InS in R-3m, sheet, 4 layers; HSE06+D3; cleaving energy 0.20 J m-2
Mg$_{2}$IBr$_{3}$ in P-3m1; r2SCAN+rVV10; effective mass of electrons 0.30 m_0
Ta$_{4}$BiS$_{7}$ (tantalum bismuth sulfide) in Cm, intermediate pair; PET-OMAD-S (machine-learned potential) (remark: doubtful: it includes the strain energy of another functional's geometry); pair association energy (negative favors association) -0.092 eV
R-3c TeO$_{3}$(11-20)/R-3 MgPdF$_{6}$(11-20), lattice match 4; r2SCAN+rVV10; work of separation W$_{sep}$ 1.35 J m-2; shortest nearest-neighbour distance across the interface 1.96 Å; dipole-induced potential shift at the interface -0.611 eV
MgCu$_{2}$SiSe$_{4}$ in Pmn2$_{1}$, uniaxial ε_[010] = +2.4%, ε$_{⊥}$ = 0; HISS+SOC; theoretical bandgap 2.48 eV
BiGaAlSe$_{4}$ (bismuth gallium aluminum selenide) in P4/nnc, absolute temperature 300 K; r2SCAN+rVV10; grain-interior phonon thermal conductivity parallel to a at 100 nm grain size 1.3 W m⁻¹ K⁻¹; phonon thermal conductivity in the b direction inside one 100 nm grain 1.3 W m⁻¹ K⁻¹; κ$_{L}$ ∥ c (within one 100 nm grain) 2.8 W m⁻¹ K⁻¹
clinopyroxene MgGeO$_{3}$ in C2/c; DFT-r2SCAN; percentage of the positive CTE contribution offset by negative-Grüneisen modes at room temperature (r2SCAN) 0.00 %; α$_{V}$/3 at room temperature (r2SCAN, full QHA) 8.3 ×10⁻⁶ K⁻¹; r2SCAN linear thermal expansion coefficient (LTEC) along the direction of maximum expansion at room temperature 11.5 ×10⁻⁶ K⁻¹; r²SCAN coefficient of thermal expansion along the direction of lowest expansion at room temperature 1.9 ×10⁻⁶ K⁻¹; r2SCAN linear CTE along the least expanding axis at room temperature 1.9 ×10⁻⁶ K⁻¹; vs measured: MgGeO3 (R-3): linear thermal expansion coefficient 7.77 10⁻⁶/K (333 K, X-ray powder diffraction)
ScHf$_{3}$Zr$_{3}$N$_{8}$ (scandium hafnium zirconium nitride) in R-3m; DFT-r2SCAN; average Bader volume of Sc 8.0 Å³; average Bader volume of Hf 10.9 Å³; average Bader volume of Zr 11.3 Å³; average Bader volume of N 13.7 Å³
Ba2Ag4CuGe3 in P-4m2, +1.5% biaxial strain in the (001) plane; DFT-r2SCAN; lattice parameter a 4.692 Å; c 10.45 Å; density ρ 7.130 g cm⁻³; mean distance to the closest neighbouring atom 2.827 Å; shortest Ge nearest-neighbour distance 2.638 Å; largest Ge–ligand distance in the first coordination shell 2.703 Å
In$_{3}$GaAlN$_{5}$ (indium gallium aluminum nitride) in R3m; DFT-HSE06; theoretical bandgap 1.28 eV
CrRuBr$_{6}$ (chromium ruthenium bromide) in C2/m; r2SCAN+rVV10; net spin moment 0.64 μ_B/atom
Ta$_{2}$W$_{3}$Mo$_{2}$ intermetallic, film with its surfaces parallel to the (10-11) planes, around 11 Å in thickness, indices relative to the ordered structure's axes, outermost Ta exchanged for Al; DFT-PBEsol; mean density of states in a window of roughly ±0.2 eV centred on E$_{F}$ 0.597 states/eV per atom